amorphous Sn45Zn23Ge21Si11 oxide by r2SCAN+rVV10 (remark: a learned potential made the glass) => density 5.32 g/cm³
BGeLa2Pd6 in R-3m, no. 166 by r2SCAN meta-GGA => field gradient Vzz (B) -0.08 ×10²¹ V/m², field gradient's asymmetry (B) 0.00, quadrupole coupling size (B) 0.083 MHz, highest NQR line (B) 0.042 MHz
CaSrZn in I4mm, no. 107 by r2SCAN meta-GGA => energy above hull 28 meV/atom, cohesive energy 1.92 eV/atom, density 3.18 g/cm³
P2_1/c Ag2SiS3(001) covered by Im-3m Ta(100) by r2SCAN+rVV10 (remark: this method failed a lab check: work of separation) => work of separation 2.65 J/m²
PdSiTi in Pnma, no. 62 by r2SCAN meta-GGA => volume 14.7 Å³/atom
perovskite potassium zinc trifluoride, T = 300 K by r2SCAN meta-GGA => lattice thermal conductivity 3.3 W/(m K), isotopically pure lattice thermal conductivity 3.3 W/(m K), lattice thermal conductivity in 100 nm grains 3.0 W/(m K), lattice thermal diffusivity 1.2 mm²/s, isochoric heat capacity 2.81 MJ/(m³ K), heat capacity weighted anharmonic linewidth percent of frequency 6.1; vs expt.: thermal conductivity 5.5 W/(m K) (295 K)
Rb3S3Sn in C2/m, no. 12 by r2SCAN+rVV10 => electron mass (at 8° from c) 0.79 m_e, electron mass (along b) 0.87 m_e, electron mass (at 8° from the normal to the bc plane) 1.5 m_e
As4Rh3Sr2 in P4mm, no. 99 by r2SCAN meta-GGA => states at the Fermi level 0.45 per eV per atom
AgGaI4O12 in P-1, no. 2 by r2SCAN+rVV10 => mean Bader basin volume (Ag) 17.8 Å³, mean Bader basin volume (Ga) 6.8 Å³, mean Bader basin volume (I) 15.9 Å³, mean Bader basin volume (O) 13.8 Å³
AsBaBe2P in I4mm, no. 107 by rSCAN (remark: doubtful: it includes the strain energy of another functional's geometry) => formation energy -0.81 eV/atom
GaLa2O7Sb in Imma, no. 74, T = 300 K by r2SCAN meta-GGA => lattice thermal conductivity within one 100 nm grain (a) 2.5 W/(m K), lattice thermal conductivity within one 100 nm grain (b) 2.9 W/(m K), lattice thermal conductivity within one 100 nm grain (c) 2.3 W/(m K)
CuGeAsTe in R3m by Boltzmann equation in the hybrid HSE06 (remark: without scattering by electrons; metallic, and in good metals electrons carry most of the heat; the lattice part leaves out scattering by electrons, so may be too high) => electronic thermal conductivity by Wiedemann Franz at 300 K (r2SCAN) 15.00 W/(m K), ratio of the best direction's lattice thermal conductivity to the worst's at 300 K by the Boltzmann equation in HSE06 1.21, lattice thermal conductivity in its worst direction at 300 K by the Boltzmann equation in HSE06 10.61 W/(m K), mean lattice thermal conductivity in HSE06 at 300 K 12.12 W/(m K)
TlV2(P2O7)2 in P-1 by r2SCAN+SOC => magnetic anisotropy constant 0.036 MJ/m³, magnetic anisotropy energy 0.030 meV per magnetic atom, spin magnetisation 0.13 T
Y3Co2Zn9 in Immm by r2SCAN meta-GGA => net magnetic moment 0.00 μB/atom
Ni33O32 in P-42m by r2SCAN meta-GGA => net magnetic moment 0.00 μB/atom
Pb2ScBiO6 in Fm-3m, on the lattice of Pb2ScNbO6 by HSE06 hybrid DFT => calculated smallest direct gap 3.723 eV, hole mass (harmonic mean over directions) 0.592 m_e
AgCoCuNi in Pmm2, no. 25 by PBEsol+DMFT => largest lasting moment of a d shell in the paramagnet 1.459 μB, largest instantaneous moment of a d shell 1.792 μB, mass enhancement of the quasiparticles 4.696
Al4O15Sr6Y2 in C2, no. 5, Mg-on-Al substitution (Mg_{Al}), 4c (0.19, 0.05, 0.76) by HSE06 hybrid DFT => transition level above valence band (+1/-1) 1.07 eV, transition level below conduction band (+1/-1) 4.66 eV
ordered Cd0.25Hg0.25Zn0.5Te in Aem2, no. 39, Cm chemical order, 62% hetero-pairs by Stillinger-Weber (force field) => bulk modulus 48 GPa
Mn2Ti3N5 in I4/mmm by r2SCAN meta-GGA => volume 9.5 Å³/atom
lanthanum orthotantalate in Cmc2_1, no. 36 by SG4 => calculated band gap 3.34 eV
C5MnTi4 in I4/m, no. 87, (310) slab by r2SCAN meta-GGA => work function 4.43 eV
orthorhombic AISe, (100) slab, 11.0 Å thin film by HISS => surface electron affinity 4.50 eV
h-boron nitride, vacancy–vacancy complex (Va_{B}–Va_{N}) by HSE06 hybrid DFT (remark: the host may rearrange around v_B–v_N(+2); the host may rearrange around v_B–v_N(+1)) => transition level above valence band (+2/+1) 0.20 eV, transition level below conduction band (+2/+1) 5.35 eV